DFT results

Crystal & Space group & System & Functional & Result & measured \\
\hline
antifluorite Rb2Se & Fm-3m & -0.75% biaxial strain in the (001) plane & GGA-PBEsol & softest optical mode frequency at q = 0 (negative if unstable) 78.24 cm⁻¹ & - \\
AuCu3-type YIn3 & Pm-3m & -0.5% biaxial strain in the (001) plane & GGA-PBEsol & softest optical mode frequency at q = 0 (negative if unstable) 94.88 cm⁻¹; ab-plane electron-phonon resistivity at 300 K 12.22 μΩ-cm; phonon-limited electrical resistivity ρ$_c$ at 300 K 12.88 μΩ-cm; total EPC strength λ 0.450; conduction-electron mean free path at 300 K 9.852 nm & unstrained YIn3 (Pm-3m): resistivity 8 μΩ cm (single crystal, 295 K, four-wire resistance) \\
wurtzite ZnO & P63mc & - & GGA-PBEsol & softest optical mode frequency at q = 0 (negative if unstable) 87.47 cm⁻¹; average lattice thermal conductivity at 300 K 46.59 W/(m K); κ$_{ph}$(300 K) perpendicular to the c axis 44.54 W/(m K); c-axis phonon thermal conductivity κ$_{ph}$ at T = 300 K 50.71 W/(m K); average κ$_L$ at 300 K (isotopically pure) 51.83 W/(m K) & thermal conductivity 60 W/(m K) (300 K), thermal conductivity 60 W/(m K) (wurtzite, in the basal plane), thermal conductivity 54 W/(m K) (single crystal, along c, 300 K) \\
GeHf$_2$O$_6$ & C222 & (100) in-plane biaxial strain of +1% & GGA-PBE & softest optical mode frequency at q = 0 (negative if unstable) 29.44 cm⁻¹; average high-frequency dielectric constant 2.632; direction-averaged n(0) 1.622 & - \\
GaAlSb$_2$ & P-4m2 & external pressure of 4 GPa & PET-OMAD-S+D3(BJ) (machine-learned potential) & softest optical mode frequency at q = 0 (negative if unstable) 39.36 cm⁻¹; average lattice thermal conductivity at 300 K 18.54 W/(m K); κ$_{ph}$(300 K) perpendicular to the c axis 18.52 W/(m K); c-axis phonon thermal conductivity κ$_{ph}$ at T = 300 K 18.58 W/(m K); average κ$_L$ at 300 K (isotopically pure) 18.84 W/(m K) & - \\
GaBP$_2$ & P-4m2 & - & GGA-PBEsol & softest optical mode frequency at q = 0 (negative if unstable) 162.2 cm⁻¹ & - \\
Si$_3$NbN$_4$ & Pm-3m & - & r²SCAN & softest optical mode frequency at q = 0 (negative if unstable) -382.6 cm⁻¹ & - \\
ZrAg2Zn & Fm-3m & - & LDA & softest optical mode frequency at q = 0 (negative if unstable) 117.2 cm⁻¹ & - \\